vdW-DF-C09 predicts that ordered Ba1.5Sr0.5MgSi2O7 (Cm) (remark: doubtful: it includes the strain energy of another functional's geometry) has a formation energy referenced to the P-421m phases of Ba2MgSi2O7 and Sr2MgSi2O7 of 0.559 meV atom⁻¹.
r2SCAN+rVV10 gives C10H4N4S4 (P2_1/c) a theoretical band gap E_g of 1.67 eV. When it is measured, the optical gap is 2.61 eV (powder, diffuse reflectance).
r2SCAN+U gives IrMnCa2O6 (P2_1/c) a single-crystal elastic constant C46 of -5.3 GPa.
r2SCAN with HSE06 band edges predicts that a SrGe/SiGe (110) stack has an electron Schottky barrier of 0.533 eV and a hole Schottky barrier of 0.502 eV.
r²SCAN gives AgAu6Bi (P4/mmm) a 6p-projected electron count per Bi site in the occupied bands of 3.3 and a bismuth 6p band centre (filled states only, Fermi level at zero) of -4.08 eV.
GGA-PBEsol predicts that CdAgCsS2 (I-4m2) has a C13 of 18.46 GPa, a C33 of 43.03 GPa, a C44 of 13.40 GPa, a median ħω of optical transitions of 5.371 eV, a Poisson's ratio (Hill) of 0.287 and a polycrystalline longitudinal sound velocity of 3.099 km/s.
r²SCAN predicts that Mg5EuAs4 (P-3m1) has a net magnetization of 0.70 μB/atom.
r2SCAN+rVV10 gives scandium bromide (R-3) a bulk modulus K of 16 GPa.
r2SCAN+U gives SrEuNiWO6 (F-43m) a separation of the two highest valence bands in the VBM spin channel of 0.01 eV.
r²SCAN gives CaZn6Si2 (P4/mmm) an unscreened Drude plasma energy of 6.01 eV, a lowest unscreened intraband plasma energy over electric-field directions of 5.67 eV, an energy of the lowest plasmon mode of 13.65 eV, a −ε′/ε″ (633 nm) of 0.34, a solar absorptance of an opaque sample of 34 % and a visible light transmission (VLT) through a 10 nm film of 18 %.
PET-OMat-S (machine-learned potential) predicts that ordered Ta5Si0.5Ge0.5 (C2/m) has a formation energy from the elements of -0.11 eV per atom.
LDA predicts that ordered KNa0.5Li0.5Te (P-4m2) (remark: doubtful) has a m_h* (harmonic average over directions) of 0.620 m₀.